Simulation summary

Calculations on SnGe<sub>3</sub>O<sub>6</sub> (R3, no. 146) with SCAN0 yield a calculated E<sub>g</sub> (direct) of 5.205 eV. Calculations on the zinc cadmium telluride Zn<sub>3</sub>CdTe<sub>4</sub> (Amm2, no. 38) with HSE06 yield a calculated E<sub>g</sub> (direct) of 1.931 eV. When unstrained Ca3V2O8 (R3c) is measured, the optical gap is 3.5 eV (fundamental absorption boundary, optical absorption). With HLE16, we obtain for the calcium vanadium oxide Ca<sub>3</sub>V<sub>2</sub>O<sub>8</sub> (C2/m, no. 12) (ε = -2.25% along [010], all other strain components zero) a calculated E<sub>g</sub> (direct) of 3.410 eV. With DD-r²SCANH, we obtain for the rubidium chloride RbCl<sub>3</sub> (R-3m, no. 166) (lattice parameters set to KCl<sub>3</sub> values) a calculated E<sub>g</sub> (direct) of 6.319 eV. With HSE06, we obtain for In3AlAs2Sb2 (P-4m2) a calculated E<sub>g</sub> (direct) of 0.558 eV. In the lab, In3AlP4 (alloy, P63mc) shows a band gap of 2.05 eV (nanostructure, 300 K, cathodoluminescence). With HISS, we obtain for the indium aluminum phosphide In<sub>3</sub>AlP<sub>4</sub> (R3m, no. 160) (lattice parameters set to In<sub>3</sub>AlAs<sub>4</sub> values) a calculated E<sub>g</sub> (direct) of 1.685 eV. Calculations on SrBe2P2 (I4/mmm) with HSE06 yield a calculated E<sub>g</sub> (direct) of 1.487 eV. With LDA, we obtain for the calcium lead oxide Ca<sub>2</sub>PbO<sub>4</sub> (I4/mmm, no. 139) (lattice parameters set to Ca<sub>2</sub>ZrO<sub>4</sub> values) a calculated E<sub>g</sub> (direct) of 2.202 eV.